With r2SCAN+rVV10, against HSE06's band edges, we obtain for a H interstitial defect in InSe in #58 a defect's donor level, below the conduction-band bottom of 0.14 eV, a defect's acceptor level, above the valence-band top of 1.03 eV, a defect's deepest level, from the nearer band edge of 0.14 eV and a formation energy of interstitial H⁺ at the valence-band top of 0.87 eV.

With r²SCAN, we obtain for zircon-type HfSiO4 a bulk modulus of 237 GPa.

Calculations on BiGaTiS5 in #33 with r2SCAN+rVV10 yield a volume of 22 Å³ per atom.

Calculations on KLiCdS2 in #119 with PET-MAD-S 1.6 (machine-learned potential) yield a lowest optical phonon at the zone centre (negative if imaginary) of 51.30 cm⁻¹.

Calculations on 121Sb Mössbauer spectroscopy of Nb3Sb(PO4)6 in #7 with r²SCAN yield an isomer shift against InSb (Sb) of -12.67 mm/s, a quadrupole coupling (Sb) of 1.56 mm/s, a field gradient Vzz (Sb) of -3.56 ×10²¹ V/m² and a field gradient's asymmetry (Sb) of 0.53.

With HSE06, we obtain for Cs3TeF8 in #121 a theoretical least direct gap of 1.51 eV and a theoretical band gap with spin-orbit coupling of 1.42 eV.

With r2SCAN+rVV10, we obtain for SnSbTeSe2 in #11 (remark: metallic, and in good metals electrons carry most of the heat) a bulk over shear modulus of 2.56, a longitudinal sound speed of 2.58 km/s, a transverse sound speed of 1.31 km/s, a mean sound speed of 1.46 km/s, a Debye temperature of 139 K and a minimum lattice thermal conductivity of 0.29 W/(m K).

With r2SCAN+U, we obtain for Ca2MnAlO6 in #14 a bulk modulus of 187 GPa.

With r²SCAN, we obtain for BaP3 in #12 an electron density of states mass of 0.63 m_e, an effective density of conduction states at 300 K of 1.3e+19 per cm³, a distance to the next conduction band of 0.69 eV, a hole mass of 0.99 m_e, a hole density of states mass of 1.9 m_e and an effective density of valence states at 300 K of 6.5e+19 per cm³.

With r2SCAN+rVV10, we obtain for 121Sb Mössbauer spectroscopy of Sr6BiSb2I3 in #12 an isomer shift against InSb (Sb) of 1.53 mm/s, a quadrupole coupling (Sb) of -2.50 mm/s, a field gradient Vzz (Sb) of 5.71 ×10²¹ V/m² and a field gradient's asymmetry (Sb) of 0.00.

Calculations on ordered Cs0.25K0.75Au in #166 with r²SCAN yield a theoretical band gap of 0.3 eV.

With r²SCAN, we obtain for CeFeSiN in #129 an absorption of a small sphere in water (400 to 700 nm) of 17 μm²/μm³ and an absorption of a small sphere in water (700 to 1350 nm) of 6.1 μm²/μm³.

Calculations on CuAg2Zn5 in #139 with r²SCAN yield a formation energy of 0.0 eV per atom.

With r²SCAN, we obtain for VPd6Sb in #123 a largest spin moment within a sphere of 1.89 μB.

With r2SCAN, from the Fermi surface, we obtain for Y2AsS in #166 a mean plasma frequency of 4.93 eV.

With r²SCAN, we obtain for antifluorite Mg2Ge in Fm-3m an electron Frohlich coupling of 0.266, an electron polaron binding of 8.9 meV, an electron polaron mass of 0.26 m_e, a hole Frohlich coupling of 0.362, a hole polaron binding of 12 meV and a hole polaron mass of 0.42 m_e.

With r²SCAN, we obtain for Ta4CoNi in #97 a mean Bader charge (Ta) of 0.65 e, a mean Bader charge (Co) of -1.27 e and a mean Bader charge (Ni) of -1.32 e.

With optB88-vdW, we obtain for BaCaCu2Ga2 in #164 a volume of 23 Å³ per atom.

With r²SCAN, we obtain for the (105) face of TaP in #109 a surface energy of 2.6 J/m².

With HSE06, we obtain for CsPaBr4 in C2/m a theoretical band gap of 0.9 eV.

Experimentally, AlBO3 (R-3c) has a volume of 7.91 Å³/atom (diffraction). With HSE06, we obtain for AlBO3 in P6322 a volume of 8 Å³ per atom.

With HSE06, we obtain for BaHgSnS4 in #40 a net magnetic moment of 0.0 μB per atom.

With r²SCAN, we obtain for TaNbRhCu in #47 a permittivity at 633 nm (ε1) of -16 and a permittivity at 633 nm (ε2) of 26.

With r²SCAN, we obtain for ordered Zr0.5Ti0.5Nb in #99 a field gradient Vzz (Zr) of -4.48 ×10²¹ V/m², a field gradient's asymmetry (Zr) of 0.00, a quadrupole coupling size (Zr) of 19.1 MHz, a highest NQR line (Zr) of 5.72 MHz, a field gradient Vzz (Ti) of 0.81 ×10²¹ V/m² and a field gradient's asymmetry (Ti) of 0.00.